First-principles data

Formula & Space group & Case & Method & Remark & Mean linear thermal expansion coefficient at 300 K [10⁻⁶/K] & Mean Grüneisen parameter at 300 K & Heat capacity at constant pressure at 300 K [J/(mol K)] & Entropy at 298.15 K [J/(mol K)] & lab value \\
\hline
B6 Ti1 Zr2 & R$\bar{3}$m, no. 166 & - & PBEsol & - & 4.732 & 1.320 & 141.48 & 99.00 & - \\
BeTe & F-43m & - & LDA & - & 7.066 & 0.871 & 40.86 & 51.60 & linear thermal expansion coefficient 7.66 10⁻⁶/K (zinc blende, 300 K) \\
rock-salt potassium bromide (KBr) & Fm$\bar{3}$m, no. 225 & at 3 GPa & PET-OMAD-S (machine-learned potential) & - & 20.73 & 1.396 & 49.82 & 87.32 & KBr (Fm-3m) at ambient pressure: linear thermal expansion coefficient 43 10⁻⁶/K (293 to 333 K), Grüneisen parameter 1.45, heat capacity 52.3 J/(mol K) (300 K), standard entropy 95.9 J/(mol K) (298 K) \\
Cu & Fm-3m & - & PBEsol & - & 14.11 & 2.028 & 24.23 & 31.26 & linear thermal expansion coefficient 17 10⁻⁶/K (cubic, 298 K), Grüneisen parameter 1.92 (298 K), heat capacity 24.2 J/(mol K) (normal conditions), standard entropy 33.2 J/(mol K) (298.15 K, evaluated compilation) \\
Ca1 Cd3 O4 & Pm$\bar{3}$m, no. 221 & - & PBEsol & - & 12.82 & 1.891 & 180.00 & 211.60 & - \\
AlB2-type titanium diboride (TiB2) & - & - & PET-OMAD-S (machine-learned potential) & - & 5.514 & 1.358 & 44.43 & 28.041 & linear thermal expansion coefficient 8 10⁻⁶/K, heat capacity 44.3 J/(mol K) (298 K), standard entropy 28.5 J/(mol K) (298.15 K) \\
elemental sodium (Na) & C2/m, no. 12 & - & PET-OMAD-S (machine-learned potential) & doubtful & 49.57 & 1.068 & 25.69 & 47.18 & Na (Im-3m): linear thermal expansion coefficient 71 10⁻⁶/K (298 K, CRC Handbook value), Grüneisen parameter 1.25 (293 K, from expansion), heat capacity 28.3 J/(mol K) (298 K); Na (bcc, Im-3m): standard entropy 51.3 J/(mol K) (298 K) \\
rock-salt calcium monoselenide (CaSe) & Fm$\bar{3}$m, no. 225 & at 2 GPa & PET-OMAD-S (machine-learned potential) & - & 14.67 & 1.588 & 48.34 & 68.10 & CaSe (B1, Fm-3m) at ambient pressure: heat capacity 48.1 J/(mol K) (298.15 K); CaSe (Fm-3m) at ambient pressure: standard entropy 67 J/(mol K) (single crystal, 298 K) \\